Simulation summary

Calculations on R-3c GaF3(10-14) on Fm-3m YN(100) with r2SCAN+rVV10 with HSE06 band edges yield a valence band offset E_v(GaF₃) − E_v(YN) of -6.55 eV and a conduction band offset E_c(GaF₃) − E_c(YN) of 0.15 eV.
Calculations on Li₂PaSe₃ (Immm, #71) with r2SCAN+rVV10 yield an electron effective mass for density of states calculations of 5.1 mₑ, an electron effective density of states (Nc) at 300 K of 2.9e+20 cm⁻³, a ΔE to next CB (same spin) of 0.10 eV, a hole density-of-states effective mass of 28 mₑ, an effective density of states at the valence band edge at 300 K of 3.6e+21 cm⁻³ and a separation of the two highest valence bands in the VBM spin channel of 1.51 eV.
Calculations on ordered AuBr₁.₅Cl₀.₅ (Pm, #6) with rVV10 yield a ρ of 6.512 g cm⁻³, a mean nearest-neighbour distance of 2.582 Å, an a of 6.809 Å, a b-axis lattice constant of 3.792 Å, a c-axis length of 7.209 Å and a conventional unit cell angle β of 113.5 deg.
With LDA, we obtain for the (010) surface of BiMnSe3 (P21/m) (12.7 Å film) a magnetic moment per atom of 0.59 μB per atom.
With r2SCAN+U, we obtain for the MnGe₂F₆ (011) surface (P2₁/c, #14) (top layer a half layer of F, then Ge, a half layer of F and GeF) a m_loc of the uppermost Mn sites of 4.22 μ_B.
With r²SCAN, we obtain for Sc₃RhNi₂SiGe₂ (Amm2, #38) a mean atomic volume of 15.5 A^3/atom.
With r2SCAN+rVV10 with HSE06 band edges, we obtain for ZnSnP₂(110) [I4̄2d]/SiGe(110) [F4̄3m] (remark: not checked against measurements) a valence band offset E_v(ZnSnP₂) − E_v(SiGe) of -0.64 eV.
With HSE06, we obtain for CdRh₂S₄ (Fd3̄m, #227) a computed minimum direct band gap of 2.12 eV and a computed SOC-corrected band gap of 1.95 eV.
Calculations on PdGeS₃ (Cmc2₁, #36) with r2SCAN+rVV10 yield an energy above the hull (EAH) of 75 meV/atom, an atomization energy per atom of 3.90 eV/atom and a ρ of 4.26 g cm⁻³. In the lab, PdGeS3 (monoclinic) shows a density of 4.298 g/cm³ (X-ray density).
With r²SCAN, we obtain for Cu₄ZnSn (P1̄, #2) a mean atomic volume of 13.7 A^3/atom.
Calculations on the ordered CdS₀.₇₅Se₀.₂₅ (010) surface (C2/m, #12) (9.6 Å film) with HSE06 (remark: doubtful) yield a computed direct gap E_g,dir of 0.338 eV.
With r2SCAN + spin-orbit coupling, we obtain for valence-band holes in AgCuGa₂Te₂Se₂ (C2, #5) (remark: The undoped crystal's own electrons and holes change the coefficient by 10 μV/K or more up to 10¹⁸ per cm³ at 600 K and up to 10¹⁹ at 900 K, and the second set's often at heavier doping and lower temperature too. Those values, of which some even have their sign reversed, hang on the gap, and on giving electrons and holes the same relaxation time. r2SCAN usually makes a gap too narrow. HSE06 gives these bands a gap of 1.07 eV) a Seebeck coefficient α for a doping density of 1e+18/cm³ at 900 K of -82 uV/K, a Seebeck coefficient α for a doping density of 1e+19/cm³ at 900 K of 419 uV/K, a Seebeck coefficient α for a doping density of 1e+20/cm³ at 900 K of 281 uV/K and a Seebeck coefficient α for a doping density of 1e+21/cm³ at 900 K of 134 uV/K.
Calculations on YPd6Au2 (P42/mnm) with r²SCAN yield an unscreened intraband plasma energy of 4.10 eV, a minimum unscreened plasma energy over polarizations of 3.49 eV, a LSPR quality factor −ε′/ε″ (λ = 633 nm) of 0.12, a solar absorptivity of the opaque material of 41 %, a VLT (10 nm film) of 28 % and a width of the hyperbolic frequency range of 0.00 eV.
With r²SCAN, we obtain for Ba2CaUO6 (C2/m) an energy above the hull (EAH) of 0.0 meV/atom, an atomization energy per atom of 6.26 eV/atom, a ρ of 6.58 g cm⁻³ and a DFT+SOC formation energy of -3.422 eV/atom. When Ba2CaUO6 (perovskite type) is measured, the formation enthalpy is -3295.8 kJ/mol (298.15 K, solution calorimetry).
With revTPSS, we obtain for zinc blende CuCl (F4̄3m, #216) (remark: without LO-TO splitting) a highest optical phonon frequency at Γ of 145 cm^-1. Experimentally, it has a highest zone-centre phonon of 166 cm⁻¹ (4.2 K, inelastic neutron scattering).
Calculations on ordered InAs₀.₅P₀.₅ (P4/mmm, #123) (+0.75% shear strain between [001] and [110]) with HSE06 (remark: doubtful) yield a mean Fermi velocity ⟨v_F⟩ of 7.865 10⁵ m/s.
With r²SCAN, we obtain for Cu2ZnSnS4 (P-42c) an energy above the hull (EAH) of 3 meV/atom, an atomization energy per atom of 3.62 eV/atom, a ρ of 4.60 g cm⁻³ and a DFT+SOC formation energy of -0.572 eV/atom. Experimentally, Cu2ZnSnS4 (I-4) has a formation enthalpy of -468 kJ/mol, or -0.606 eV per atom (at 298 K, by reaction calorimetry from simple sulphides). Experimentally, Cu2ZnSnS4 (kesterite, I-4) has a density of 4.56 g/cm³.
With r²SCAN, we obtain for the orthorhombic LuAlO₃ (100) surface (top layer 2 O, then Lu) a Δz of surface O (positive away from the slab center) of -0.18 Å.
Calculations on n-type carriers in Zn₃InAlSe₆ (R3, #146) with HSE06 + spin-orbit coupling yield a peak relaxation-time-normalized power factor at 300 K of 1.7 ×10¹⁰ W/(m K² s), a peak relaxation-time-normalized power factor at 600 K of 4.5 ×10¹⁰ W/(m K² s) and a peak relaxation-time-normalized power factor at 900 K of 8.0 ×10¹⁰ W/(m K² s).
With HSE06, with r2SCAN's spin-orbit correction, we obtain for LaAsP₄ (P2₁/m, #11) a computed absorber band gap in the cell of 0.61 eV.
Calculations on Tl2CdSe4 (I-4) with r2SCAN+rVV10 yield an electron effective mass in the ab plane of 0.076 mₑ and an electron effective mass along [001] of 0.12 mₑ.
Calculations on AlN(101̄0) [P6₃mc] on top of HfO₂(001) [P4₂/nmc], fit 4 with r2SCAN+rVV10 yield a work of interfacial separation of 2.49 J m⁻², a closest atomic contact across the interface of 1.77 Å and an interface dipole of -0.598 eV.
With r²SCAN, we obtain for CrMn2Ir (P4/mmm) a DOS(E_F) of 0.31 per eV per atom.
Calculations on AgAuSb₄ (P2₁/c, #14) with HSE06 yield a computed SOC-corrected band gap of 0.00 eV.